First-principles data

- Zr2Co5AlB2 (P4/mbm): DFT (r2SCAN) E_f -0.50 eV per atom
- Ru3RhCo5 (Fmm2): DFT (PBEsol) mean atomic volume 11.5 A^3/atom
- Pb3O4 (P21/c): rVV10 (remark: without LO-TO splitting) ω_max(Γ) 554 cm⁻¹; vs lab value: Pb3O4 (minium, P42/mbc): highest zone-centre phonon = 548 cm⁻¹ (powder, 295 K, micro-Raman)
- Rb2MnFe(CN)6 (R-3m): DFT (r2SCAN) E_above_hull 40 meV atom⁻¹, cohesive energy (E_coh) 5.47 eV per atom, density 2.54 g/cm^3
- LaPd4Ga8 (I4/mmm): DFT (r2SCAN) E_f -0.56 eV per atom
- inverse perovskite Sr3GeO (Pnma), oxygen monovacancy (VO): r²SCAN+rVV10 with HSE06 band edges (remark: further charges may be stable) charge-state transition level (1+/0) referenced to the VBM 0.41 eV, charge-state transition level (1+/0) under the CBM 0.32 eV
- Ga2Al2GeO8 (C2/m): DFT (r2SCAN) Δa/a (%) per 1% ΔV/V 0.56, relative change in lattice constant b (%) for a volume expansion of 1% 0.21, percentage change in lattice constant c for a volume change of 1% 0.18
- Cs4CeAc3S8 (R-3m): r²SCAN+rVV10 mean atoms-in-molecules (AIM) charge on Cs 0.79 e, mean atoms-in-molecules (AIM) charge on Ce 1.91 e, mean atoms-in-molecules (AIM) charge on Ac 2.06 e, mean atoms-in-molecules (AIM) charge on S -1.41 e